DFT results

Q: What does PBEsol give for Al2 Ba1 O6 Zr1 [I-42m, no. 121]?
A: The electron effective mass m* is 2.14 m_0.

Q: What does HSE06 give for ordered Mg0.25Cd0.25Hg0.5Se [Pmm2, no. 25]?
A: The volume per atom is 29 Å^3/atom.

Q: What does r2SCAN give for Fe1 Pt1 [I4_1/amd, no. 141]?
A: The formation enthalpy is -0.3 eV/atom.
In the lab, Fe1 Pt1 (P4/mmm) shows a formation enthalpy of -45.9 kJ/mol, or -0.238 eV per atom.

Task: estimate the r2SCAN result for the (001) surface of LiSi2B [P42/nmc] (ending in Li over Si, from the bulk band edges).
Answer: valence band maximum below the vacuum level 4.2 eV

Q: What does r2SCAN give for Al1 Ge2 In1 O7 [C2/m, no. 12]?
A: The median energy of optical excitations is 10.86 eV.

Q: What does r²SCAN+rVV10 give for Bi1 P1 Se2 Y4 [P2/m, no. 10]?
A: The plasma energy is 3.92 eV, the Fermi velocity vF (rms) is 6.28 ×10⁵ m/s, the resistivity–mean free path product (ρλ) is 20.9 ×10⁻¹⁶ Ω m², the plasma frequency along the direction where it is lowest is 3.28 eV, the maximum plasma frequency is 4.31 eV and the ρλ along the most favorable axis is 17.6 ×10⁻¹⁶ Ω m².

Task: estimate the r2SCAN result for Ir2 Rh1 [Immm, no. 71].
Answer: minimum optical phonon frequency ω_min at the Γ point (imaginary modes negative) 129.4 cm⁻¹, λe-ph 0.411 and 300 K electron mean free path 7.639 nm

Q: What does r2SCAN give for ordered In0.5Al0.5Se [I4/mcm, no. 140]?
A: The net magnetization is 0.0 μ_B/atom.

Q: What does r²SCAN+rVV10 give for Se2 Si1 Sr2 Te2 [P2_1/m, no. 11]?
A: The 11 component of the elastic stiffness tensor in Voigt notation is 58.2 GPa, the 12 component of the elastic stiffness tensor in Voigt notation is 21.8 GPa, the 13 component of the elastic stiffness tensor in Voigt notation is 22.0 GPa, the 22 component of the elastic stiffness tensor in Voigt notation is 64.5 GPa, the 23 component of the elastic stiffness tensor in Voigt notation is 18.1 GPa and the 33 component of the elastic stiffness tensor in Voigt notation is 60.6 GPa.

Task: estimate the r²SCAN+rVV10 result for Am1 Fr1 Se2 [R-3m, no. 166].
Answer: formation enthalpy -1.7 eV/atom

Q: What does a hydrogen-like model (on r²SCAN's band mass) give for Ga on Si's site in chalcopyrite ZnSiAs2 [I-42d] (remark: a hydrogen-like estimate)?
A: The acceptor level above the VBM is 0.03 eV and the energy separation between the deepest defect level and the nearest band edge is 0.03 eV.

Task: estimate the r2SCAN result for Ag1 Bi1 F2 O1 [Cmcm, no. 63].
Answer: constant-volume specific heat capacity at 298 K 0.303 J g⁻¹ K⁻¹

Q: What does r²SCAN with spin–orbit coupling give for n-type carriers in Ni1 P1 [Pbca, no. 61] (remark: The undoped crystal's own electrons and holes change the coefficient by 10 μV/K or more up to 10²¹ per cm³ at 300 K, up to 10²¹ at 600 K and up to 10²¹ at 900 K, and the second set's often at heavier doping and lower temperature too. Those values hang on the overlap, and on giving electrons and holes the same relaxation time. r2SCAN can close a real gap. HSE06 gives these bands no gap)?
A: The (S²σ/τ)_max at T = 300 K is 0.79 ×10¹⁰ W/(m K² s), the (S²σ/τ)_max at T = 600 K is 3.0 ×10¹⁰ W/(m K² s) and the (S²σ/τ)_max at T = 900 K is 4.7 ×10¹⁰ W/(m K² s).

Task: estimate the r2SCAN result for Ca1 In2 Mg6 [P4/mmm, no. 123].
Answer: minimum optical phonon frequency ω_min at the Γ point (imaginary modes negative) 59.65 cm⁻¹

Q: What does r²SCAN with spin–orbit coupling give for electrons in CaBiCuS3 [P21/m] (remark: The undoped crystal's own electrons and holes change the coefficient by 10 μV/K or more up to 10¹⁸ per cm³ at 600 K and up to 10¹⁹ at 900 K, and the second set's often at heavier doping and lower temperature too. Those values hang on the gap, and on giving electrons and holes the same relaxation time. r2SCAN usually makes a gap too narrow. HSE06 gives these bands a gap of 1.22 eV)?
A: The Seebeck coefficient at 900 K and a carrier concentration of 1e+18 cm⁻³ is -96 uV/K, the Seebeck coefficient at 900 K and a carrier concentration of 1e+19 cm⁻³ is -219 uV/K, the Seebeck coefficient at 900 K and a carrier concentration of 1e+20 cm⁻³ is -243 uV/K and the Seebeck coefficient at 900 K and a carrier concentration of 1e+21 cm⁻³ is -84 uV/K.

Q: What does r2SCAN give for Ca2 Ga6 In1 [P-3m1, no. 164]?
A: The computed bandgap is 0.0 eV.

Q: What does r2SCAN give for In1 Ru2 Sc3 [P4/mmm, no. 123]?
A: The nearest-neighbour Sc–Ru distance is 2.72 angstrom and the nearest-neighbour Sc–In distance is 3.10 angstrom.

Q: What does r2SCAN give for Li2CdIrF8 [Cmmm]?
A: The site-averaged Ir spin moment (incl. induced contributions) is 1 μB.

Q: What does r²SCAN+rVV10 give for PbCu2(AsO4)(OH)3·2H2O [P2_1/c, no. 14]?
A: The unsigned on-site spin magnetic moment (Cu, w/ SOC) is 0.69 μB.

Task: estimate the r²SCAN+U result for O24 P6 Sb3 W1 [R3, no. 146].
Answer: mean Bader atomic volume of tungsten 8.5 Å3, mean Bader atomic volume of antimony 12.1 Å3, mean Bader atomic volume of phosphorus 2.8 Å3 and mean Bader atomic volume of oxygen 16.5 Å3

Q: What does r²SCAN+rVV10 give for the (001) surface of Ba8Bi4OF2 [I4/mmm] (ending in Ba over Bi, from the bulk band edges)?
A: The valence band maximum below the vacuum level is 2.8 eV.

Task: estimate the r²SCAN with HSE06 band edges result for the Mg self-interstitial in olivine Mg2GeO4 (growth conditions most conducive to defect formation) (remark: further charges may be stable).
Answer: energy of defect formation with the Fermi level at the gap centre 1.69 eV

Q: What does r2SCAN give for Al12 Ga1 Mg16 [I-43m, no. 217]?
A: The mean Bader atomic volume of magnesium is 8.4 Å3, the mean Bader atomic volume of gallium is 22.4 Å3 and the mean Bader atomic volume of aluminum is 34.6 Å3.

Q: What does WC give for C4 Si2 V1 W1 [P3m1, no. 156] (remark: doubtful: it includes the strain energy of another functional's geometry)?
A: The formation enthalpy is 0.1 eV/atom.

Task: estimate the r2SCAN result for Pd1 Pt2 Si2 Y1 [P-3m1, no. 164].
Answer: Vzz(Y) -1.65 ×10²¹ V/m², asymmetry parameter η of the Y EFG tensor 0.00, Vzz(Pd) 1.85 ×10²¹ V/m², asymmetry parameter η of the Pd EFG tensor 0.00, Pd NQCC (absolute value) 29.5 MHz and frequency of the uppermost Pd NQR line 8.84 MHz

Task: estimate the r²SCAN with HSE06 band edges result for the ZrRu/CdTe (001) interface (remark: this method failed its lab check).
Answer: n-type Schottky barrier 1.05 eV and p-type Schottky barrier 0.20 eV

Q: What does r2SCAN give for a neutral La vacancy in La3HfSb5 [P63/mcm] (36-atom cell, from the pure elements) (remark: doubtful)?
A: The ΔEf is 4.5 eV.

Task: estimate the r²SCAN+rVV10 result for Cs2 Ga1 Hg1 I3 [Immm, no. 71].
Answer: electron occupation of the 4p subshell per gallium atom 2.0, electron occupation of the 5p subshell per iodine atom 5.6 and centroid of the occupied I 5p PDOS (EF = 0) -2.95 eV

Q: What does HSE06 give for Ac1 As1 [Fm-3m, no. 225]?
A: The computed bandgap is 0.4 eV.

Q: What does r²SCAN+U+rVV10 give for Mg5FeCl12 [C2/m]?
A: The energy above the hull (EAH) is 1 meV/atom and the ρ_calc is 2.53 g/cc.

Task: estimate the r²SCAN+rVV10 result for C16H14 [P2_1, no. 4].
Answer: nearest-neighbour C–H distance 1.08 angstrom and closest C–C contact distance 1.34 angstrom

Task: estimate the HSE06 with spin–orbit coupling result for n-type carriers in NaCl-type BaS.
Answer: Seebeck coefficient at 600 K and a carrier concentration of 1e+18 cm⁻³ -590 uV/K, Seebeck coefficient at 600 K and a carrier concentration of 1e+19 cm⁻³ -393 uV/K, Seebeck coefficient at 600 K and a carrier concentration of 1e+20 cm⁻³ -203 uV/K and Seebeck coefficient at 600 K and a carrier concentration of 1e+21 cm⁻³ -63 uV/K